orthorhombic BaCu2Al3 [Cmcm, No. 63] / r2SCAN meta-GGA / volume: 19.1 Å³/atom
In5P3As2 [Cm], at 2 GPa / MACE-MPA-0 (machine-learned potential) / volume: 26.9 Å³/atom
cubic Cu3N / DFT (PBEsol) / volume: 13.4 Å³/atom; vs experimental value: volume = 13.87 Å³/atom (diffraction)
tetragonal FePd2Ag [P4/mmm, No. 123] / r2SCAN meta-GGA / volume: 15.0 Å³/atom
tetragonal BaAgSeF [P4/nmm, No. 129] / r2SCAN meta-GGA / volume: 22.4 Å³/atom
tetragonal Rh2GaSi [P4/mmm, No. 123] / r2SCAN meta-GGA / volume: 13.3 Å³/atom
BaF2 [P63/mmc], at 4 GPa / DFT-LDA / volume: 14.9 Å³/atom; vs experimental value: BaF2 (Fm-3m) at ambient pressure: volume = 19.86 Å³/atom (diffraction)
LaRuSn2 [P21/m] / r2SCAN meta-GGA / volume: 25.2 Å³/atom
Cs3CuSn4 [Pmmn] / r2SCAN meta-GGA / volume: 43.0 Å³/atom
rhombohedral SnSbSe3 [R-3, No. 148] / PBEsol+D3(BJ) / volume: 25.7 Å³/atom
hexagonal LaRuZn [P-62m, No. 189] / DFT (PBEsol) / volume: 19.4 Å³/atom
tetragonal Co3Pd4 [I4/mmm, No. 139] / r2SCAN meta-GGA / volume: 13.3 Å³/atom
tetragonal Ti2TaRh3 [P4/mmm, No. 123] / DFT (PBEsol) / volume: 14.7 Å³/atom
monoclinic La3Rh2Ga3 [C2/m, No. 12] / r2SCAN meta-GGA / volume: 23.6 Å³/atom
PbSnO3 [Fd-3m], at 6 GPa / DFT-LDA / volume: 14.0 Å³/atom; vs experimental value: PbSnO3 (Fd-3m) at ambient pressure: volume = 15.39 Å³/atom (diffraction)
orthorhombic CuIrNiAl [Pmmm, No. 47] / MS-B86bl / volume: 12.3 Å³/atom
tetragonal Mg4TiIn5 [P4/mmm, No. 123] / r2SCAN meta-GGA / volume: 21.9 Å³/atom
monoclinic Mg3Y3LuCo2 [Pm, No. 6] / HSE06 hybrid DFT / volume: 23.6 Å³/atom
trigonal Ga4N3P [P3m1, No. 156] / DFT (PBEsol) / volume: 13.3 Å³/atom
trigonal Pd2In3 [P-3m1, No. 164], -2.4% (0001) biaxial strain / DFT (PBEsol) / volume: 19.0 Å³/atom
monoclinic Ti4Co2Zn5 [P2/m, No. 10] / r2SCAN meta-GGA / volume: 14.6 Å³/atom
Mg2Cd3Se5 [Cmc21] / r2SCAN meta-GGA / volume: 27.8 Å³/atom
K3GaSe3 [C2/m] / r2SCAN+rVV10 / volume: 31.5 Å³/atom
tetragonal Ti3Au2In [P4/mmm, No. 123] / r2SCAN meta-GGA / volume: 17.7 Å³/atom